DFT results

NaTl (Fd-3m) was studied in r2SCAN meta-GGA, where its absorption cross section per unit volume of a small sphere in water from 400 to 700 nm equals 13 μm²/μm³ and its absorption cross section per unit volume of a small sphere in water from 700 to 1350 nm equals 3.5 μm²/μm³.
Within r2SCAN meta-GGA, Sr13Pt2 (P-1) is found to have a 44 component of the elastic stiffness tensor in Voigt notation of 11.4 GPa, a 55 component of the elastic stiffness tensor in Voigt notation of 8.7 GPa, a 66 component of the elastic stiffness tensor in Voigt notation of 8.5 GPa, a 14 component of the elastic stiffness tensor in Voigt notation of 0.9 GPa, a 15 component of the elastic stiffness tensor in Voigt notation of -2.3 GPa and a 16 component of the elastic stiffness tensor in Voigt notation of 2.4 GPa.
an Os electrode on amorphous HfSiO<sub>4</sub> was studied in r²SCAN with HSE06 band edges (remark: a learned potential made the glass; doubtful), where its p-type Schottky barrier height equals 4.13 eV.
Within r2SCAN meta-GGA, MoPt<sub>2</sub> (Immm, no. 71) (+2% biaxial strain in the (010) plane, other dimensions held) is found to have a density of states within about 0.2 eV of the Fermi energy of 0.621 states/eV per atom, a ⟨v<sub>F</sub>⟩ of 5.226 10⁵ m/s, a strain energy of 22.76 meV per atom and an average in-plane stress (tensile positive) of 11.43 GPa.
A sheet of BiAs3S6 (P21/m) (1 layer) was studied in r²SCAN+rVV10+SOC, where its surface ionization potential (IP) equals 5.47 eV.
Within PBEsol+U, CaLaScCu<sub>6</sub> (P6/mmm, no. 191) (on the lattice of CaLaGdCu6) is found to have a density of states within about 0.4 eV of the Fermi energy of 0.675 states/eV per atom.
Within DFT (PBEsol), Mg5ZnO6 (P4/mmm) (at 6 GPa) is found to have a lowest Γ-point phonon frequency excluding acoustic modes (imaginary reported as negative) of 124.1 cm-1, a mean κ<sub>lat</sub> (T = 300 K) of 27.89 W/m-K, a κ<sub>L</sub> (⊥ c, 300 K) of 32.72 W/m-K, a c-axis κ<sub>lat</sub> at room temperature of 18.22 W/m-K and an average lattice thermal conductivity of the isotopically pure crystal at room temperature of 29.81 W/m-K.
Within LAK, BaBi<sub>2</sub>Sc<sub>2</sub>O<sub>7</sub> (R32, no. 155) is found to have a computed bandgap of 3.93 eV.
Within r2SCAN meta-GGA, the (031) face of BWO (Bi<sub>2</sub>WO<sub>6</sub>) (Aea2, no. 41) is found to have a surface energy γ of 0.71 J/m².
Sr2GaSnP (P21/m) was studied in r²SCAN+rVV10, where its mean Bader atomic volume of strontium equals 21.3 Å3, its mean Bader atomic volume of gallium equals 24.8 Å3, its mean Bader atomic volume of tin equals 48.2 Å3 and its mean Bader atomic volume of phosphorus equals 35.5 Å3.
Within r²SCAN + SOC, holes in C<sub>2</sub>H<sub>9</sub>NO<sub>6</sub>P<sub>2</sub> (P-1, no. 2) is found to have a 300 K Seebeck coefficient when doped to 1e+18 carriers per cubic centimeter of 669 μV K⁻¹, a 300 K Seebeck coefficient when doped to 1e+19 carriers per cubic centimeter of 471 μV K⁻¹, a 300 K Seebeck coefficient when doped to 1e+20 carriers per cubic centimeter of 276 μV K⁻¹ and a 300 K Seebeck coefficient when doped to 1e+21 carriers per cubic centimeter of 99 μV K⁻¹.
CaMg<sub>4</sub>Sn<sub>3</sub> (P4/mmm, no. 123) was studied in r2SCAN meta-GGA, where its ρ<sub>calc</sub> equals 3.86 g/cm³.
Within r2SCAN meta-GGA, LiSn(CO<sub>3</sub>)(PO<sub>4</sub>) (P2<sub>1</sub>/m, no. 11) is found to have a computed lowest direct bandgap including spin-orbit interaction of 4.29 eV.
PtGe<sub>2</sub>Te<sub>2</sub>S<sub>2</sub> (C2/m, no. 12) (at 300 K) was studied in r²SCAN+rVV10, where its frequency below which phonons contribute 50% of κ<sub>L</sub> in 100 nm grains equals 61 cm-1 and its frequency below which phonons contribute 90% of κ<sub>L</sub> in 100 nm grains equals 134 cm-1.
Interstitial O in tetragonal BiOCl (P4/nmm) was studied in r²SCAN+rVV10 with HSE06 band edges, where its number of unpaired spins in charge state +2 equals 0.00, its number of unpaired spins in charge state +1 equals 1, its number of unpaired spins in charge state 0 equals 0.00 and its number of unpaired spins in charge state -2 equals 0.00.
La2RuAu (Amm2) was studied in r²SCAN, intrinsic part, bands filled at 300 K, where its SHC for spin along the spin-current direction (r2SCAN) equals 45 ħ/e S/cm and its spin Hall conductivity (r2SCAN) equals 7 ħ/e S/cm.
Within PBEsol+DMFT, NbVI<sub>6</sub> (P-31m, no. 162) (-0.75% uniaxial strain along [11-20]) is found to have a largest local d moment surviving at long times in the paramagnet of 2.855 Bohr magnetons and a largest equal-time local magnetic moment of any d shell of 3.051 Bohr magnetons.
YIrSi<sub>3</sub> (I4mm, no. 107) was studied in r2SCAN meta-GGA, where its λ equals 0.41, its share of the total EPC constant due to the three lowest-frequency phonon branches equals 26 %, its superconducting T<sub>c</sub> equals 0.41 K, its T<sub>c</sub>^aniso equals 0.47 K, its T<sub>c</sub>^McMillan equals 0.50 K and its superconducting transition temperature from the Allen–Dynes formula equals 0.50 K.
Within r2SCAN meta-GGA, La<sub>2</sub>Mg<sub>3</sub>Ag (Pmm2, no. 25) is found to have a 44 component of the elastic stiffness tensor in Voigt notation of 23.6 GPa, a 55 component of the elastic stiffness tensor in Voigt notation of 17.6 GPa and a 66 component of the elastic stiffness tensor in Voigt notation of 17.7 GPa.
Within r2SCAN meta-GGA, Ti<sub>5</sub>Ta<sub>2</sub>Nb<sub>2</sub> (P-1, no. 2) is found to have a 45 component of the elastic stiffness tensor in Voigt notation of 1.3 GPa, a 46 component of the elastic stiffness tensor in Voigt notation of 2.1 GPa and a 56 component of the elastic stiffness tensor in Voigt notation of 0.4 GPa.
Within HSEsol, a sheet of ordered WSe<sub>0.5</sub>Te<sub>1.5</sub> (Cm, no. 8) (4 layers) (remark: doubtful) is found to have a surface electron affinity χ of 3.46 eV.
Hf<sub>3</sub>Ni<sub>8</sub>Zn<sub>5</sub> (Pm-3m, no. 221) was studied in DFT (PBEsol), where its average volume per atom equals 12.9 A^3/atom.
Within r2SCAN meta-GGA, a neutral As vacancy (V<sub>As</sub>) (site 2 of 7) in In<sub>4</sub>Ga<sub>3</sub>As<sub>7</sub> (P1, no. 1) (28-atom cell) (remark: doubtful) is found to have a net spin magnetic moment per cell of 0.333 Bohr magnetons and a maximum atom-resolved spin moment of 0.058 Bohr magnetons.
In on Si's site next to Te on Si's site in diamond cubic Si (Fd-3m) was studied in HSE06 hybrid DFT, where its μ<sub>spin</sub>(q = +1) equals 0 Bohr magnetons and its μ<sub>spin</sub>(q = 0) equals 1 Bohr magnetons.
In experiments on Li3As (P63/mmc), the volume is 16.27 Å³/atom (diffraction). Li3As (Fm-3m) was studied in WC, where its average volume per atom equals 14.4 A^3/atom.
LaPt2Zn (R-3m) was studied in r2SCAN meta-GGA, where its bare conduction-electron plasma energy E<sub>p</sub> equals 4.57 eV, its minimum unscreened ħω_p over polarizations equals 3.34 eV, its lowest plasmon frequency equals 11.89 eV, its −ε′/ε″ (633 nm) equals 0.10, its opaque-surface solar absorptance α<sub>sol</sub> equals 41 % and its light transmittance τ<sub>v</sub> of a 10 nm layer equals 25 %.
amorphous Te<sub>80</sub>As<sub>13</sub>Si<sub>7</sub> was studied in r²SCAN+rVV10 (remark: a learned potential made the glass), where its volumetric mass density equals 5.298 g/cm³, its Young modulus equals 17.180 GPa, its average CN equals 2.373, its average bond length d<sub>avg</sub> equals 2.706 Å and its per-atom formation energy equals 0.098 eV/atom.
CuPS3 (P42/mnm) was studied in r2SCAN meta-GGA, where its vibrational free energy at 50 K equals 47 meV per atom, its vibrational free energy at 100 K equals 44 meV per atom, its vibrational free energy at 200 K equals 28 meV per atom, its vibrational free energy at 298 K equals 4 meV per atom, its vibrational free energy at 600 K equals -110 meV per atom and its vibrational free energy at 1000 K equals -319 meV per atom.
Within r2SCAN meta-GGA, UIn3 (Pm-3m) is found to have a uranium 6d density of states at the Fermi energy per eV per uranium atom of 0.50, a uranium 5f density of states at the Fermi energy per eV per uranium atom of 0.61, an indium 5s density of states at the Fermi energy per eV per indium atom of 0.043 and an indium 5p density of states at the Fermi energy per eV per indium atom of 0.19.
Within r2SCAN meta-GGA, U<sub>2</sub>As (P2<sub>1</sub>/m, no. 11) is found to have a uranium 6d density of states at the Fermi energy per eV per uranium atom of 0.23, a uranium 5f density of states at the Fermi energy per eV per uranium atom of 1.25, an arsenic 4s density of states at the Fermi energy per eV per arsenic atom of 0.007 and an arsenic 4p density of states at the Fermi energy per eV per arsenic atom of 0.058.
TlAc(BO<sub>3</sub>)<sub>2</sub> (C2/c, no. 15) was studied in HSE06 hybrid DFT, where its computed bandgap equals 2.64 eV.
NiIn<sub>2</sub>Se<sub>4</sub> (P1, no. 1) (at 300 K) was studied in r²SCAN+rVV10, where its κ<sub>ph</sub> equals 2.0 W/m-K, its lattice thermal conductivity κ<sub>l</sub> in the absence of isotopic disorder equals 2.0 W/m-K, its phonon thermal conductivity κ<sub>ph</sub> in grains of size 100 nm equals 1.4 W/m-K, its lattice thermal diffusivity equals 1.3 mm²/s, its heat capacity at constant volume (C<sub>v</sub>) equals 1.52 MJ/(m³ K) and its specific-heat-weighted anharmonic phonon linewidth in percent of frequency equals 1.6.